First-principles data

gamagarite (Ba₂FeV₂O₈(OH)) by r²SCAN+U => number of electrons in occupied 5p states per Ba atom 5.9, barium 5p band centre (filled states only, valence band top at zero) -9.94 eV, number of electrons in occupied 3d states per Fe atom 5.6, iron 3d band centre (filled states only, valence band top at zero) -5.57 eV, number of electrons in occupied 3d states per V atom 3.0, vanadium 3d band centre (filled states only, valence band top at zero) -2.79 eV
Na₂Zn₃F₈ in C2/m by r²SCAN => K/G 2.74, longitudinal sound velocity vL 4.61 km/s, transverse sound velocity 2.28 km/s, mean sound speed 2.56 km/s, Debye temp. 325 K, glass limit of κ_lat 0.93 W/m-K
Na₂Cu₂Si₄O₁₁·2H₂O in P-1 by r²SCAN => hole effective mass along the b axis 5.8 mₑ
Ra₄US₆ in R-3c by r²SCAN+rVV10 => energy above hull (E_hull) 0.0 meV/atom, cohesive energy of the solid 5.05 eV atom⁻¹, theoretical density 6.35 g/cm3, SOC-corrected formation energy -2.214 eV atom⁻¹
Sr₂AuZn₃Sn₄ in P-4m2 by r²SCAN => DOS at EF with SOC 0.28 per eV per atom
KMo2O2(PO4)(P2O7) in C2/c by r²SCAN+U => cell volume per atom 14 Å³ per atom; vs experiment: volume 14.18 Å³/atom (diffraction)
SrAg₃In₂ in P6₃/mmc by r²SCAN => EFG Vzz (Sr) -1.65 ×10²¹ V/m², strontium electric field gradient (EFG) asymmetry parameter 0.00, magnitude of CQ(Sr) 12.1 MHz, position of the highest-frequency peak in the strontium NQR spectrum 2.02 MHz, EFG Vzz (In) 7.62 ×10²¹ V/m², indium electric field gradient (EFG) asymmetry parameter 0.00
Ca₃Ge₂As₄ in P2₁/c, substitutional Sn on the As site, site 4e, (x, y, z) = (0.49, 0.2, 0.77), μ limit with the lowest defect E_form by r²SCAN with HSE06 band edges => defect formation energy ΔHD,q (q = +1, EF = EV) 1.24 eV, defect formation energy ΔHD,q (q = 0, EF = EV) 1.11 eV, defect formation energy ΔHD,q (q = -1, EF = EV) 1.60 eV
NaHgSb in P4/nmm by LDA => heat of formation -0.3 eV atom⁻¹
BaSrScRuO₆ in F-43m by r²SCAN (remark: not the ground state) => net magnetic moment μ 0.3 Bohr magnetons per atom
germanium oxide (GeO₂) in I-42d by r²SCAN => energy above hull (E_hull) 73 meV/atom, cohesive energy of the solid 4.93 eV atom⁻¹, theoretical density 3.62 g/cm3; vs experiment: GeO2 (phase not stated): cohesive energy 5.01 eV per atom (heats of formation), density 4.25 g/cm³
Sc₃RhO₆ in R-3 by r²SCAN => modulus of rigidity 73 GPa, E 193 GPa
K₂Sn₂Se₅ in C2/c by r²SCAN+rVV10 => mean force-constant self-term for K 26 N/m, mean force-constant self-term for Sn 171 N/m, mean force-constant self-term for Se 95 N/m
GeRuS in Pmn21 by r²SCAN (remark: signs depend on the cell's orientation) => Pockels coefficient r33 4.59 pm/V, Pockels coefficient r51 2.49 pm/V, Pockels coefficient r13 1.90 pm/V, Pockels coefficient r23 0.92 pm/V, Pockels coefficient r42 0.60 pm/V
Ca₈Ga₃ in P-1 by r²SCAN => cell volume per atom 30 Å³ per atom
AgCoF₆ in P-1 by r²SCAN+U+rVV10 => average electron effective mass 5.10 mₑ
scandium sesquisulfide (Sc₂S₃) in R-3 by r²SCAN => modulus of rigidity 39.7 GPa, E 99.3 GPa, Poisson's coefficient ν 0.25, theoretical density 2.84 g/cm3, bulk modulus 66.5 GPa, universal anisotropy factor AU 0.04; vs experiment: Sc2S3 (Fddd): density 2.91 g/cm³
a-Hf₀.₄Si₀.₃₆Al₀.₂₄O₀.₈₄₄N₀.₆₉₁ by r²SCAN+rVV10 (remark: a learned potential made the glass) => density (d) 6.131 g/cm3, E 158.690 GPa, avg. CN of cations 4.849, average distance between bonded atoms 1.944 angstrom, formation energy relative to the pure elements -2.398 eV atom⁻¹
C₁₅H₁₃NO₄ in P-1 by r²SCAN+rVV10 => energy above hull (E_hull) 165 meV/atom, cohesive energy of the solid 5.20 eV atom⁻¹, theoretical density 1.54 g/cm3
YCu₂ScO₄ in P-3m1 by r²SCAN => heat of formation -2.6 eV atom⁻¹
Cs₂Ag₂TiS₄ in C222 by LDA => average electron effective mass 0.62 mₑ
MgAl2Se2S2 in C2 by SCAN (remark: doubtful: it includes the strain energy of another functional's geometry) => heat of formation -1.3 eV atom⁻¹
Ca₂LuRuO₆ in P4/mmm by GGA-PBEsol => heat of formation -2.3 eV atom⁻¹
uranium(V,VI) oxide (U₃O₈) in P-62m by GGA-PBEsol => heat of formation -3.1 eV atom⁻¹; vs experiment: U3O8 (Amm2): formation enthalpy -854.4 kcal/mol (298 K, combustion calorimetry)
Ba₂BiInS₅ in Cmc2₁, Bi-on-Ba antisite, position 4a, x/a = 0, y/b = 0.11, z/c = 0 by r²SCAN+rVV10 with HSE06 band edges => (+1/0) charge transition level above the VBM 1.91 eV, (+1/0) charge transition level below the CBM 0.37 eV
BaCrF₇ in P2₁/c by r²SCAN+U => EFG Vzz (Ba) -7.61 ×10²¹ V/m², barium electric field gradient (EFG) asymmetry parameter 0.44, magnitude of CQ(Ba) 43.4 MHz, position of the highest-frequency peak in the barium NQR spectrum 22.4 MHz, EFG Vzz (Cr) 8.52 ×10²¹ V/m², chromium electric field gradient (EFG) asymmetry parameter 0.54
Mg2GeSiN4 in Pmn21, Al on Ge's site by r²SCAN with HSE06 band edges (remark: further charges may be stable) => (0/-1) charge transition level above the VBM 1.04 eV, (0/-1) charge transition level below the CBM 2.93 eV
LiCd₂GaS₄ in I-42m by r²SCAN => cell volume per atom 23 Å³ per atom
Sr2DyRuO6 in P21/c by r²SCAN => mean force-constant self-term for Sr 98 N/m, mean force-constant self-term for Dy 265 N/m, mean force-constant self-term for Ru 559 N/m, mean force-constant self-term for O 175 N/m
AgCuCdSiS4 in I-4 by Hartree-Fock (remark: doubtful: it relaxed to a cell whose proportions differ from the given one's by over 8%) => softest optical mode frequency at q = 0 (negative if unstable) 55.69 1/cm
VSi2O6 in C2/c by r²SCAN+U (remark: the magnetic order is undecided) => maximum on-site magnetic moment 0.79 Bohr magnetons, volume magnetization μ0M 0.11 T, min(E_non-FM) − EFM 0.0 meV per magnetic atom
bcc copper by r²SCAN => unscreened Drude plasma frequency ħω_p 9.33 eV, lowest plasmon frequency 12.51 eV, threshold photon energy ħω_ib for interband absorption 1.46 eV, plasmonic figure of merit −ε′/ε″ at 633 nm 1.5, solar energy absorption of an opaque layer 18 %, daylight transmittance of a 10 nm film 39 %; vs experiment: Cu (Fm-3m): plasma energy 8.4 eV (300 K, infrared Drude fit)